zinc-blende CuCl: theory against experiment

Static dielectric constant
- calculated, HSE: 6.57
- calculated, GGA-PBEsol: 7.89
- calculated, r²SCAN: 6.95
- calculated, PBE+D3: 7.76
- calculated, RPBE: 12.2
- calculated, BLYP: 12.6
- calculated, r2SCAN+rVV10: 6.6
- calculated, r2SCAN+D4: 6.69
- calculated, PBE0: 6.51
- calculated, LDA: 7.35
- calculated, GGA-PBE: 9.31
- calculated, r2SCAN0: 5.87
- calculated, B3LYP: 7.88
- calculated, r2SCAN+D3: 6.6
- experiment: 7.9 (γ)
- experiment: 8 (cubic, at 5 kHz)

C44
- calculated, r2SCAN+D4: 12.4 GPa
- calculated, r2SCAN+rVV10: 11.2 GPa
- calculated, GGA-PBE: 15.12 GPa
- calculated, GGA-PBEsol: 15.03 GPa
- calculated, PET-OMAD-S+D3(BJ) (machine-learned potential): 10.76 GPa
- calculated, HSE: 16.9 GPa
- calculated, RPBE: 16.6 GPa
- calculated, optB88-vdW: 11 GPa
- calculated, PBE0: 16.8 GPa
- calculated, PW91: 15.44 GPa
- calculated, r2SCAN+D3: 12 GPa
- calculated, r²SCAN: 13.31 GPa
- calculated, rVV10: 9.8 GPa
- calculated, LDA: 14 GPa
- experiment: 13.6 GPa (nantokite)
- experiment: 15.7 GPa (cubic ZnS structure)
- experiment: 14.5 GPa (sphalerite, 300 K)
- experiment: 15.35 GPa (sphalerite)

C12
- calculated, r2SCAN0: 48.1 GPa
- calculated, RPBE: 33.4 GPa
- calculated, GGA-PBEsol: 58.64 GPa
- calculated, optB88-vdW: 49.1 GPa
- calculated, PBE0: 42.7 GPa
- calculated, PBE+U: 37.26 GPa
- calculated, LDA: 69.6 GPa
- calculated, GGA-PBE: 45.19 GPa
- calculated, GFN1-xTB (tight binding): 54.81 GPa
- calculated, HSE: 42 GPa
- calculated, PET-OMAD-S+D3(BJ) (machine-learned potential): 67.49 GPa
- calculated, r²SCAN: 53.35 GPa
- calculated, vdW-DF2: 37 GPa
- calculated, r2SCAN+rVV10: 58 GPa
- experiment: 36.3 GPa (sphalerite)
- experiment: 36.2 GPa (sphalerite, 300 K)

LO phonon
- calculated, HSE: 196 cm⁻¹
- calculated, r2SCAN0: 206 cm⁻¹
- calculated, BLYP: 159 cm⁻¹
- calculated, r2SCAN+rVV10: 202 cm⁻¹
- calculated, GGA-PBEsol: 200 cm⁻¹
- calculated, GGA-PBE: 175 cm⁻¹
- calculated, revPBE+D3: 203 cm⁻¹
- calculated, RPBE: 156 cm⁻¹
- calculated, revPBE: 161 cm⁻¹
- calculated, PBE0: 197 cm⁻¹
- calculated, r2SCAN+D3: 202 cm⁻¹
- calculated, r2SCAN+D4: 200 cm⁻¹
- calculated, r²SCAN: 194 cm⁻¹
- calculated, LDA: 217 cm⁻¹
- experiment: 212 cm⁻¹ (zinc blende, 190 K, Raman)

Volume
- calculated, SevenNet-0 (machine-learned potential): 19.83 Å³/atom
- calculated, GGA-PBE: 20 Å³/atom
- calculated, optB86b-vdW: 19.31 Å³/atom
- calculated, PBE+U: 20.3 Å³/atom
- calculated, AM05: 18.86 Å³/atom
- calculated, vdW-DF3-opt2: 19.31 Å³/atom
- calculated, MS2: 19.33 Å³/atom
- calculated, RPBE: 21.28 Å³/atom
- calculated, HSE: 20.2 Å³/atom
- calculated, LDA: 17.75 Å³/atom
- calculated, PBE0: 20.14 Å³/atom
- calculated, PW91: 19.9 Å³/atom
- calculated, r²SCAN: 19.22 Å³/atom
- calculated, PET-OMAD-S+D3(BJ) (machine-learned potential): 17.86 Å³/atom
- experiment: 19.90 Å³/atom (diffraction)

Formation energy
- calculated, LDA: -0.542 eV/atom
- calculated, PET-MAD-S 1.6+D3(BJ) (machine-learned potential): -0.548 eV/atom
- calculated, BLYP: -0.5 eV/atom
- calculated, RPBE: -0.352 eV/atom
- calculated, LAK: -0.738 eV/atom
- calculated, SCAN: -0.539 eV/atom
- calculated, PBE+D3(BJ): -0.397 eV/atom
- calculated, PET-OMAD-S+D3(BJ) (machine-learned potential): -0.377 eV/atom
- calculated, r²SCAN: -0.554 eV/atom
- calculated, the RPA on formation and cohesion (on PBEsol's orbitals): -0.57 eV/atom
- calculated, PBE0: -0.659 eV/atom
- calculated, rev-vdW-DF2: -0.509 eV/atom
- calculated, revTPSS: -0.193 eV/atom
- calculated, GGA-PBEsol: -0.415 eV/atom
- experiment: -137.2 kJ/mol, or -0.711 eV/atom (formation enthalpy)
- experiment: -137 kJ/mol, or -0.71 eV/atom (formation enthalpy, 298 K)
- experiment: -134.7 kJ/mol, or -0.698 eV/atom (formation enthalpy, zincblende, 298 K)
- experiment: -136 kJ/mol, or -0.7048 eV/atom (formation enthalpy, cubic, 298 K)